## Cs₃Al₂F₉ (cesium aluminum fluoride) [P6₃/mmc, no. 194]
r²SCAN results
energy above the convex hull: 0.0 meV per atom
E_coh: 4.80 eV/atom
density ρ: 4.22 g/cm³

## K2Tl2PtO6 [C2/m]
r²SCAN results
energy above the convex hull: 0.0 meV per atom
E_coh: 3.70 eV/atom
density ρ: 7.31 g/cm³
ΔEf with SOC: -1.094 eV/atom

## CePu2I6 [C2/m]
r2SCAN+rVV10 results
remark: One compound that might be among its lowest competing phases, CePu3I8 (from Alexandria, space group C2/m, with 12 atoms in its primitive cell), went uncalculated, so the energy above the hull may be too low
energy above the convex hull: 37 meV per atom

## AcLiSbH [P3m1, no. 156]
r²SCAN results
energy above the convex hull: 0.0 meV per atom
E_coh: 3.57 eV/atom
density ρ: 6.97 g/cm³
ΔEf with SOC: -1.069 eV/atom

## LaNb₃O₉ (lanthanum niobium oxide) [P2₁/m, no. 11]
r²SCAN results
energy above the convex hull: 0.0 meV per atom
E_coh: 6.89 eV/atom
density ρ: 5.46 g/cm³

## Na₂PdSe₂O₈ [P1̄, no. 2]
r²SCAN results
energy above the convex hull: 11 meV per atom
E_coh: 3.70 eV/atom
density ρ: 3.76 g/cm³

## C₁₈H₁₆CuNa₂O₁₆ [P1̄, no. 2]
r2SCAN+rVV10 results
energy above the convex hull: 125 meV per atom
E_coh: 5.09 eV/atom
density ρ: 2.03 g/cm³

## magnesium sulphide (MgS) [P6₃mc, no. 186]
r²SCAN results
energy above the convex hull: 29 meV per atom
E_coh: 3.98 eV/atom
density ρ: 2.06 g/cm³
measured: MgS (Fm-3m): cohesive energy = 739 kJ/mol (heats of formation), density = 2.7 g/cm³

## LaCrPuO₆ (lanthanum chromium plutonium oxide) [P3̄1c, no. 163]
r²SCAN results
energy above the convex hull: 152 meV per atom
E_coh: 6.01 eV/atom
density ρ: 6.92 g/cm³
ΔEf with SOC: -2.972 eV/atom

## CuYCaSe₂S [Cmcm, no. 63]
r²SCAN results
energy above the convex hull: 1 meV per atom
E_coh: 4.81 eV/atom
density ρ: 4.79 g/cm³

## ZnCs₂SiO₄ [Cmc2₁, no. 36]
r²SCAN results
energy above the convex hull: 0.0 meV per atom
E_coh: 4.66 eV/atom
density ρ: 4.75 g/cm³

## PmAcS₃ (promethium actinium sulfide) [Pnma, no. 62]
r2SCAN+rVV10 results
remark: 4f levels left out
energy above the convex hull: 0.0 meV per atom
density ρ: 6.13 g/cm³
ΔEf with SOC: -2.481 eV/atom